Calculated properties

| compound | symmetry | case | theory | remark | result | measured |
|---|---|---|---|---|---|---|
| orthorhombic CaTlBr3 | Pnma | - | r2SCAN+rVV10 | - | volumetric mass density 4.93 g/cm³; energy relative to competing phases 14 meV per atom; cohesive energy 3.57 eV atom⁻¹ | - |
| WSe2, doped with 10^20.5 cm⁻³ Ta, grown at 1000 °C with anion share 0.5 and 10^−1.5 bar of hydrogen, annealed at 800 °C | - | - | VASP (PBEsol with hybrid band edges) | - | log10 of the p-type carrier density in 1/cm³ 20.50; acceptor level above the valence band maximum 0.158 eV; log₁₀ solid solubility (cm⁻³) 20.78; chemical potential excess over saturation -0.159 eV | - |
| zinc-blende GaP | - | external pressure of 1 GPa | HSE06@PBE | - | calculated smallest direct gap 2.897 eV | GaP (zincblende, F-43m) at ambient pressure: smallest direct gap = 2.78 eV (300 K) |
| orthorhombic MoI2F6 | Fmmm | - | r2SCAN | - | plasma energy (minimum over polarisation directions) 0.14 eV; solar absorptance α_s (flat surface) 53 %; −ε_1/ε_2 at 633 nm 2.01; reflectivity at 633 nm 36 %; polarization contrast in reflectance at 633 nm 94 points | - |
| orthorhombic AlNiTi | Cmcm | - | r2SCAN | - | incompressibility 152 GPa | - |
| rhombohedral SnLiBr3 | R3c | - | PBEsol, of the electrons alone, at long wavelengths | - | optical index n 2.227; optical anisotropy Δn 0.031 | - |
| rhombohedral InNaF4 | R-3m | - | PBE | - | incompressibility 58 GPa | - |
| monoclinic Cs3Sb2I6Cl3 | C2/c | - | HSEsol | - | magnetization M 0.00 μB per atom | - |
| tetragonal Ga4AsP3 | I-42m | - | r2SCAN | - | magnetization M 0.00 μB per atom | - |
| K2Au4S3 | Pmmn | - | r2SCAN | - | volumetric mass density 7.34 g/cm³; energy relative to competing phases 26 meV per atom; cohesive energy 3.31 eV atom⁻¹ | - |
| KClO4 | Pnma | compare: mixture | LDA against the same mixture | - | LDA energy relative to the mixture of competing phases -109 meV per atom | - |
| Li2Mn2O5 | P-1 | - | r2SCAN | - | maximum local magnetic moment 2.45 μ_B; net magnetization 0.00 T; energetic preference for ferromagnetism over the lowest-lying alternative ordering -6 meV per magnetic atom | - |
| rhombohedral Ni3Ca | R-3m | u: 6.0, double counting: fixed, kelvin: 600 | PBEsol+DMFT at 600 K with U = 6 eV and a fixed double counting | - | DMFT magnetic-ion character of the band-edge states (lesser of the two edge values, 0 if there is no gap or a broad band defines it) 0.0 % | - |
| hexagonal Ni2SBr2 | P63/mmc | - | r2SCAN+rVV10 | - | maximum local magnetic moment 1.38 μ_B; net magnetization 0.00 T; energetic preference for ferromagnetism over the lowest-lying alternative ordering -159.7 meV per magnetic atom | - |
| monoclinic NiBaO2 | P21/m | - | r2SCAN+U | - | atomic volume 16.5 Å3/atom | NiBaO2 (Cmcm): volume = 15.66 Å³/atom (diffraction) |
| tetragonal Hf3Ba4PoO12 | I4/m | - | r2SCAN | - | maximum eigenvalue of the hole effective-mass tensor 5.77 m0; DOS effective mass m_d* for holes 1.99 m0; vertical energy spacing from the valence band edge to the next band below 1.55 eV; minimum VB1–VB2 splitting over states near the VBM 1.35 eV; magnitude of the exchange splitting of the valence band edge 0.00 eV | - |
| B3AsSe6 | Pa-3 | gap: HSE06, wavelength: 405, thickness: 500 | an independent-particle absorption spectrum (r2SCAN, shifted to HSE06's gap) | - | calculated offset of the absorption edge above E_g 0.18 eV; index of refraction at 405 nm 2.63; birefringence (λ = 405 nm) 0.000 | - |
| hexagonal AlMg3Ca3Si2 (11-21) surface | P-62m | - | r2SCAN | - | r2SCAN molecular adsorption energy of H2 -0.10 eV | - |
| KSn2I5 | I4/mcm | - | an independent-particle absorption spectrum (r2SCAN+rVV10, shifted to HSE06's gap) | - | birefringence (λ = 589 nm) 0.215; index of refraction at 589 nm 2.80; calculated offset of the absorption edge above E_g 0.42 eV | - |
| hexagonal FeMoP2 | P63/mmc | - | r2SCAN | - | maximum local magnetic moment 1.81 μ_B; net magnetization 0.00 T; magnitude of the spin polarization at the Fermi level 0.0 %; energetic preference for ferromagnetism over the lowest-lying alternative ordering -10 meV per magnetic atom | - |
| orthorhombic AuYb | Pnma | - | r2SCAN | - | formation enthalpy -0.95 eV atom⁻¹ | - |
| monoclinic Li3Tl2KI3Br3 | Cm | - | PBEsol | - | atomic volume 29.8 Å3/atom | - |
| K2Ni2O3 | I4/mmm | - | r2SCAN | - | volumetric mass density 2.69 g/cm³; energy relative to competing phases 262 meV per atom; cohesive energy 3.84 eV atom⁻¹ | - |
| hexagonal La2O3 | - | (0001)-plane biaxial strain: +1.2% | PBEsol | - | atomic volume 16.1 Å3/atom | unstrained La2O3 (Ia-3): volume = 18.62 Å³/atom (diffraction) |
| monoclinic CaI2 | C2/c | temperature: 300 | Boltzmann equation in PET-MAD, on a structure that the potential relaxed and DFT didn't | - | wave-like tunneling fraction of κ_L at room temperature from the Boltzmann transport equation with a machine learning potential 14 %; Γ_4ph/Γ_total of heat-carrying modes (300 K, BTE, ML potential) 19 %; Λ_50 at room temperature (phonon BTE, MLIP) 14.5 nm | - |
| tetragonal Au2RbCsI6 | I-4m2 | element: Rb | PBEsol, harmonic | - | DFT-PBEsol per-axis ⟨u²⟩^(1/2) of Rb at T = 298 K 0.393 angstrom | - |
| hexagonal PtB | P63/mmc | - | r2SCAN | - | formation enthalpy 0.07 eV atom⁻¹ | - |
| LiFeSi2O6 | C2/c | - | r2SCAN+U | - | magnetization M 0.00 μB per atom | - |
| tetragonal Rh2CsP2 | I4/mmm | - | r2SCAN | - | r2SCAN square-wire resistivity ρ (w = 8 nm, T = 300 K) 27.6 uOhm cm | - |
| orthorhombic MoCs2O2Cl4 | Imm2 | - | PBE | - | calculated minimum direct energy gap 2.03 eV | - |
| orthorhombic SnSi7 | Amm2 | - | PBE | doubtful: the gap is so narrow that the bands may be inverted | directionally averaged hole effective mass (harmonic mean) 0.188 m0 | - |
| trigonal InPd2Se3 | P-3m1 | - | r2SCAN+rVV10, from the optical spectrum | - | plasma frequency of the Drude term 3.18 eV | - |